Computed values

| Compound | Symmetry | System | Theory | Remark | Result | experiment |
|---|---|---|---|---|---|---|
| B$_{6}$Cr$_{2}$Tb | Immm, #71 | - | PBE | - | bulk modulus B 236 GPa | - |
| NiAs-type magnesium selenide | - | - | PBEsol | - | bulk modulus B 65 GPa | MgSe (Fm-3m): bulk modulus = 62.8 GPa (powder, energy-dispersive X-ray diffraction under pressure) |
| AuCu3-type ScIn3 | Pm-3m | - | PET-OMAD-S (machine-learned potential) | without LO-TO splitting | highest optical phonon frequency at Γ 185 1/cm | - |
| Al$_{2}$CaLi | R$\bar{3}$m, #166 | - | PBEsol with the coupling to phonons | - | Sommerfeld coefficient 6.15 mJ/(mol K²) | - |
| AgMg$_{2}$ | I4/mmm, #139 | - | r2SCAN | - | V/N 19.3 A^3/atom | - |
| Ag$_{2}$KS$_{4}$V | I$\bar{4}$2m, #121 | - | r2SCAN | - | density 3.84 g/cm³; atomization energy per atom 3.67 eV per atom | - |
| Bi$_{2}$CaMg$_{2}$ | P$\bar{3}$m1, #164 | - | PBEsol | - | lowest Γ-point phonon frequency excluding acoustic modes (imaginary reported as negative) 57.56 1/cm; κ$_{l}$,avg (300 K) 3.845 W/(m·K); lattice thermal conductivity perpendicular to the c axis at 300 K 3.769 W/(m·K); c-axis κ$_{lat}$ at 300 K 3.995 W/(m·K); isotropic average of the lattice thermal conductivity tensor at 300 K in the absence of isotopic disorder 3.862 W/(m·K) | thermal conductivity = 2.91 W/(m K) (polycrystal, 295 K, less the electrons' part, measured total less Wiedemann-Franz electronic part), thermal conductivity = 2.9 W/(m K) (polycrystal, 302 K, less the electrons' part) |
| AlGaPSb | P3m1, #156 | - | PET-OMAD-S (machine-learned potential) | without LO-TO splitting | highest optical phonon frequency at Γ 402 1/cm | - |
| Li5Ni8Al5O18 | Pm | - | r2SCAN+U | - | density 4.84 g/cm³; decomposition energy (negative if stable) 37 meV atom⁻¹ | - |
| Cl$_{9}$Mo$_{2}$Rb$_{3}$ | R3m, #160 | - | PBE | - | theoretical smallest direct gap 1.44 eV | - |
| YTe | P-6m2 | - | PBEsol | - | density 6.349 g/cm³; average nearest-neighbor distance 3.074 Å; cell parameter a 4.043 Å; cell length c 4.000 Å; mean Y-site bond distance (CN = 6) 3.074 Å | - |
| AlCo$_{2}$LuO$_{6}$ | Cmcm, #63 | temperature: 300 | Boltzmann equation in PET-MAD, on a structure that the potential relaxed and DFT didn't | - | coherence fraction κ$_{C}$/κ$_{L}$ at 300 K (MLIP, BTE) 2 %; relative weight of the four-phonon channel in the scattering of phonons that carry heat, from MLIP-based Boltzmann transport at 300 K 3 %; Λ at κ$_{cum}$/κ$_{L}$ = 0.5 (MLP-based phonon BTE, 300 K) 34.2 nm | - |
| As$_{3}$PSi$_{2}$Zn$_{2}$ | Fmm2, #42 | temperature: 300, doping: 18 | r2SCAN's bands with HSE06's correction to the gap (with spin-orbit coupling) | - | theoretical band gap (+) or band overlap (−) with spin–orbit coupling 0.90 eV | - |
| AgCl$_{3}$Cs | Pm$\bar{3}$m, #221 | - | r2SCAN+rVV10 | - | V/N 26.6 A^3/atom | AgCl3Cs (I4/mmm): volume = 28.23 Å³/atom (diffraction) |
| RbCr2PS | I4mm | - | r2SCAN | - | transport spin polarization for the optimal current direction 0.0 %; maximal altermagnetic spin-splitting energy 0.00 eV; average AM spin splitting 0.000 eV; energy of the lowest non-altermagnetic order relative to the lowest altermagnetic order -3.3 meV per magnetic atom | - |
| CaHMg | P4/nmm, #129 | - | r2SCAN | - | formation energy per atom -0.34 eV per atom | - |